DFT results

GdAgPb in P63/mmc, on the lattice of GdCuPb by PBEsol → computed band gap 0.00 eV
CsAlTe2 in I4/mcm by HSE06 → computed band gap 2.74 eV
SiHBr3 in P212121 by HSE06 → computed band gap 5.72 eV
Cs3YSb2 in Ibam by HSE06 → computed band gap 1.31 eV
Rb4RuO5 in C2 by HSE06 → computed band gap 2.67 eV
Y2Bi2AsCl in P3m1, on the lattice of Y2Bi2PCl by PBE+D3(BJ) → computed band gap 0.00 eV
LiMo2Te4F in P63/mmc by HSE06 → computed band gap 1.50 eV
ZrIrSb in F-43m by HSE06 → computed band gap 2.09 eV [expt.: optical gap 1.9 eV (diffuse reflectance)]
RbSrTaO4 in P4/nmm by HSE06 → computed band gap 3.57 eV
thallous fluoride-I by rev-vdW-DF2 → computed band gap 2.92 eV
LiInS2 in Pna21 by HSE06+D3 → computed band gap 3.47 eV [expt.: band gap 3.57 eV (298 K)]
K2LiAlH6 in Fm-3m by PBE → computed band gap 2.43 eV
caesium antimony chloride in R3m by HSE06 → computed band gap 3.40 eV [expt.: Cs3Sb2Cl9 (P-3m1): optical gap 2.96 eV (powder, absorption edge)]
BaPaP2 in R-3m by r2SCAN → computed band gap 0.00 eV
Hg2UO4 in C2/m by HSE06 → computed band gap 1.86 eV
black orthorhombic caesium lead iodide by DD-r2SCANH with spin-orbit coupling → computed band gap 1.79 eV
LiCdPS4 in I-4 by PBE0 → computed band gap 4.73 eV
RbNaGeF6 in F-43m by HSE06 → computed band gap 8.62 eV
Si3ON3H in Pm by r2SCAN → computed band gap 5.37 eV
BiSI in P3m1 by G0W0 with spin-orbit coupling → computed band gap 1.44 eV [expt.: BiSI (Pnma): band gap 1.5 eV (powder, room-temperature diffuse reflectance)]
Sr2NiIrO6 in C2/m by r2SCAN+U → computed band gap 0.83 eV
Ag3FeCl6 in P21/c by r2SCAN+U+rVV10 → computed band gap 1.25 eV
ordered Nb0.5Ta0.5C in P4/nmm, on the lattice of HfTaC2 by r2SCAN → computed band gap 0.00 eV
CsBr2F in P4/nmm by r2SCAN+rVV10 → computed band gap 2.10 eV
ordered YTe0.5Se0.5 in R-3m by optB88-vdW → computed band gap 0.00 eV
NaLiMoO4 in Pnma by DD-r2SCANH with spin-orbit coupling → computed band gap 8.01 eV
InGaSb2 in P3m1, (11-20) surface, 9.1 Å film by PBEsol+D3 → computed band gap 0.97 eV [expt.: bulk Ga0.5In0.5Sb (alloy, F-43m): band gap 0.43 eV]
rock-salt barium monosulfide in Fm-3m by GW (G0W0 from PBE) → computed band gap 3.31 eV [expt.: band gap 3.81 eV (NaCl type, single crystal, 2 K, indirect, X conduction band to Γ valence band)]
rock-salt calcium monosulfide, at 1 GPa by GW (G0W0 from PBE) → computed band gap 3.98 eV [expt.: CaS (cubic, Fm-3m) at ambient pressure: band gap 4.52 eV (single crystal, indirect, optical absorption)]
CdI2-type magnesium diiodide by PW91 → computed band gap 3.54 eV
Tl6O2Se in P31m by HSE06 → computed band gap 0.90 eV
HfWO5 in Pc, +4.5% shear strain between [010] and [100] by LAK → computed band gap 1.31 eV